DFT results

tetragonal Ni2Si2Zr (I4/mmm) (-0.75% uniaxial strain along [001]) was studied in r²SCAN, where its cell parameter a equals 3.761 Å, its lattice parameter c equals 9.569 Å, its crystal density equals 6.496 g/cm³, its average nearest-neighbor distance ⟨d_NN⟩ equals 2.379 Å, its shortest Zr–neighbor distance in the first coordination shell equals 2.901 Å and its longest Zr bond length in the first coordination shell equals 3.043 Å. Experiment gives unstrained Ni2Si2Zr (I4/mmm) a = 3.75, c = 9.68 Å (diffraction).
Within r²SCAN, a (110)-oriented surface of monoclinic NdO8RbW2 (C2/c) (terminated by O over 2 O) (remark: 4f levels left out) is found to have an occupied surface-state energy relative to the VBM of 0.53 eV and a half the trace of the surface stress tensor (tensile positive) of 1.2 N/m.
A (211)-oriented surface of cubic VW (Pm-3m) was studied in PBEsol, where its electron work function equals 4.17 eV.
Within PET-OMat-S (machine-learned potential), orthorhombic Ba2GaPt3 (Pmm2) is found to have a shear modulus (VRH average) of 21.48 GPa, an E_VRH of 57.49 GPa, a polycrystalline Poisson's ratio ν (Hill average) of 0.338, an aggregate compressional wave velocity V_P of 3.033 km s⁻¹, a speed of sound (shear waves, polycrystal) of 1.499 km s⁻¹ and an elastic Debye temperature θ_D of 167.2 K.
Within r²SCAN, rhombohedral CaIn2O6Ti (R3) (at 600 K) is found to have a κ_ph of 3.7 W/mK, a κ_L (isotopically pure) of 3.7 W/mK, a κ_L at 100 nm grain size of 2.7 W/mK, a thermal diffusivity of the lattice of 1.2 mm²/s, an isochoric heat capacity per unit volume of 3.12 MJ/(m³ K) and a heat-capacity-weighted anharmonic linewidth (% of frequency) of 5.5.
Within r2SCAN+rVV10, a random substitutional alloy of Ge0.25Cd0.75Se (P6_3mc) (remark: The cell didn't keep the structure that is given, since its atoms moved up to 1.9 Å from their sites and it was strained by 5%, so its values are those of a distorted form) is found to have an average Cd–Se bond length of 2.66 Å and an average Ge–Se bond length of 2.72 Å.
chalcopyrite CuGaS2 (I-42d) (+1.5% biaxial strain in the (001) plane) was studied in PBEsol, where its strain energy per atom equals 2.580 meV per atom and its average in-plane normal stress (+ tensile, − compressive) equals 1.493 GPa.
Within r²SCAN, Ca3Cu2Ag4 (C2/m) is found to have an average Bader volume of Ca of 14.5 Å^3, an average Bader volume of Cu of 22.1 Å^3 and an average Bader volume of Ag of 26.8 Å^3.
Ca8Pt3Au2 (Cmmm) was studied in r²SCAN, where its plasma energy ħω_p equals 2.97 eV, its square root of the mean-square Fermi velocity equals 4.85 ×10⁵ m/s, its ρλ equals 28.0 ×10⁻¹⁶ Ω m², its minimum plasma frequency equals 2.84 eV, its maximum Drude plasma frequency equals 3.16 eV and its ρλ along the most favorable axis equals 25.1 ×10⁻¹⁶ Ω m².
Within r²SCAN, a gold atom occupying a platinum lattice site (Au_{Pt}) (site 1 of 2) in monoclinic CrPt4 (C2/m) (1 in 24) is found to have a substitution energy of 0.41 eV.
cubic Ca (100) on a cubic CaSe (100) substrate was studied in r2SCAN+rVV10 (remark: this method failed a lab check: work of separation), where its W_sep equals 0.491 J m⁻².
monoclinic Se2Te (C2) (-2% uniaxial strain along [010]) was studied in HSE06+D3, where its calculated band gap equals 1.56 eV.